DFT results

crystal & space group & case & experiment & functional & remark & result \\
\hline
Ir$_{2}$Co$_{2}$SiGe & P4mm & superlattice, 1/1 stacking & - & PBEsol & - & density of states within about 0.4 eV of the Fermi level 1.084 states/eV per atom; spin polarisation near the Fermi level -17.12 %; largest spin moment on one atom 0.591 μB \\
Ta-Cr-Rh compound Ta$_{2}$CrRh$_{9}$ & P$\bar{3}$m1 & - & - & r2SCAN+rVV10 & - & formation energy -0.46 eV per atom \\
Ba4SrBr10 & I4/m & - & - & r2SCAN+rVV10 & - & electron effective mass 0.93 electron masses \\
Be3Mn4Si3O12Te & P-43n & - & - & r2SCAN+U & - & formation energy -2.65 eV per atom \\
kesterite Cu2ZnGeS4 & I-4 & - & band gap = 2.25 eV (single crystal, spectroscopic ellipsometry at room temperature) & HSEsol & - & calculated least direct gap 2.04 eV \\
BeZnGe$_{2}$As$_{4}$ & I$\bar{4}$ & free carriers (electrons) & - & HSE06 + SOC & - & Seebeck coefficient at 900 K (doping 1e+18 per cm³) -616 μV/K; Seebeck coefficient at 900 K (doping 1e+19 per cm³) -422 μV/K; Seebeck coefficient at 900 K (doping 1e+20 per cm³) -251 μV/K; Seebeck coefficient at 900 K (doping 1e+21 per cm³) -131 μV/K \\
Y5Mg & C2/m & - & - & r2SCAN & - & resistivity times mean free path along worst axis 38.4 ×10⁻¹⁶ Ω m² \\
Mn-Pt-Ga compound MnPt$_{2}$Ga & Fm$\bar{3}$m & - & - & PBEsol & - & volume 14.4 Å³ per atom \\
C$_{20}$H$_{40}$CuN$_{6}$O$_{8}$ & P$\bar{1}$ & - & - & r2SCAN+rVV10 & - & energy above hull 113 meV/atom; cohesive energy 4.42 eV/atom; density 1.53 g/cm³ \\
Ba$_{2}$CaWO$_{6}$ (001) (I4/m)/CaS (100) (Fm$\bar{3}$m) & - & - & - & r2SCAN+rVV10 & - & work of separation 1.24 J/m²; shortest distance across 2.52 Å; interface dipole -1.22 eV \\
C11H20AuClN2 & C2/c & - & - & HSE06 & - & calculated band gap 5.30 eV \\
LuTiGe (lutetium titanium germanide) & P4/nmm & - & - & HISS & - & calculated band gap 0.00 eV \\
CrCl3 & C2/m & - & formation enthalpy = -136.2 kcal/mol (violet form) & vdW-DF-cx & - & formation energy -1.28 eV per atom \\
Y-Cu-Al compound Y$_{3}$Cu$_{2}$Al & P4/mmm & - & - & r2SCAN & - & volume 21.7 Å³ per atom \\
TlHgAsS$_{3}$ & Cmce & free carriers (electrons) & - & HSE06 + SOC & - & Seebeck coefficient at 600 K (doping 1e+18 per cm³) -526 μV/K; Seebeck coefficient at 600 K (doping 1e+19 per cm³) -331 μV/K; Seebeck coefficient at 600 K (doping 1e+20 per cm³) -163 μV/K \\
ErMoB3 & P21/m & - & - & r2SCAN & metallic, and in good metals electrons carry most of the heat & bulk over shear modulus 1.26; longitudinal sound speed 7.05 km/s; transverse sound speed 4.38 km/s; mean sound speed 4.82 km/s; Debye temperature 640 K; minimum lattice thermal conductivity 1.7 W/(m K) \\
MgCaTe$_{2}$ (magnesium calcium telluride) & P4/mmm & - & - & r2SCAN+SOC & - & formation energy -1.40 eV per atom \\
PtSnSb (platinum tin antimonide) & P2/m & - & - & r2SCAN & - & permittivity at 633 nm (ε1) 5.8; permittivity at 633 nm (ε2) 19 \\
Y-Al compound Y$_{9}$Al & Cmmm & - & - & r2SCAN & - & bulk modulus 43 GPa \\
CsRbWSe$_{4}$ (cesium rubidium tungsten selenide) & P2$_{1}$/m & - & - & r2SCAN+rVV10 & - & electrons per atom (filled shells, Cs 5p) 6.0; band centre from the valence band top (filled shells, Cs 5p) -7.78 eV; electrons per atom (filled shells, Rb 4p) 6.0; band centre from the valence band top (filled shells, Rb 4p) -10.25 eV; electrons per atom (filled shells, W 5d) 4.7; electrons per atom (filled shells, Se 4p) 4.6 \\
Ru-Cu-Al compound Ru$_{2}$CuAl$_{3}$ & Pm & at the lattice parameters of Ag$_{2}$CuAl$_{3}$ & - & BLYP & - & calculated band gap 0.00 eV \\
KNaS & P63/mmc & - & - & MACE-MPA-0 (machine-learned potential) & - & elastic constant C44 16.97 GPa; Poisson's ratio (Hill average) 0.227; longitudinal speed of sound in a polycrystal 4.717 km/s; transverse speed of sound in a polycrystal 2.803 km/s; elastic Debye temperature 310.5 K \\
Rb$_{2}$Cu$_{2}$TeS & Immm & - & - & r2SCAN & - & density 3.29 g/cm³; cohesive energy 3.11 eV/atom \\
Rb$_{4}$ThMo$_{4}$O$_{16}$ (rubidium thorium molybdenum oxide) & C2/c & Rb-site Ba, 8f site, fractional coordinates 0.23, 0.25, 0.65 & - & r2SCAN with HSE06 band edges & further charges may be stable & zero phonon line (hole capture at charge 0) 3.82 eV; relaxation energy (hole capture at charge 0) 1.16 eV; mean phonon energy (hole capture at charge 0) 84 meV; lower bound on the Huang Rhys factor (hole capture at charge 0) 13.9; classical barrier to nonradiative capture (hole capture at charge 0) 1.51 eV; emission peak if radiative (hole capture at charge 0) 2.66 eV \\
CaMn$_{2}$PN & Cmcm & - & - & r2SCAN & - & hole mass (along c) 0.31 m_e; hole mass (along a) 1.3 m_e; hole mass (along b) 16 m_e \\
Sc-Mg compound Sc$_{7}$Mg$_{5}$ & Cm & - & - & r2SCAN & - & electrons per atom (filled shells, Sc 3d) 2.0; band centre from the Fermi level (filled shells, Sc 3d) -0.88 eV \\
Cu2Al2Se3S & C2 & Mg on Cu's site, in the growth that favours it most & - & r2SCAN with HSE06 band edges & - & formation energy with Fermi level at valence band top (charge +1) -0.44 eV; formation energy with Fermi level at valence band top (charge -1) 4.21 eV \\
CuMgScTe$_{3}$ (copper magnesium scandium telluride) & P2$_{1}$/m & - & - & r2SCAN+rVV10 shifted to the HSE06 gap & - & refractive index at 589 nm (at 39° from c) 3.72; refractive index at 589 nm (along b) 4.03; refractive index at 589 nm (at 50° from a) 4.41 \\
In2GaAs3 & I-4m2 & - & - & r2SCAN+rVV10 & - & density 5.54 g/cm³; energy above competing phases 21 meV/atom; cohesive energy 3.28 eV/atom \\
Sc$_{2}$Ti$_{2}$GeSi & P4mm & - & - & r2SCAN & - & log moment slope with log volume 0.84; hydrostatic bulk modulus 105 GPa \\
Y-Sn-Bi compound Y$_{2}$SnBi & Cmcm & - & - & r2SCAN+rVV10 & - & calculated band gap with spin-orbit coupling 0.00 eV \\
Cs$_{2}$LiScCl$_{6}$ (cesium lithium scandium chloride) & R$\bar{3}$m & Li-site Mg & - & DD-RSH-CAM & further charges may be stable & transition level above valence band (+1/0) 6.15 eV; transition level below conduction band (+1/0) 1.63 eV \\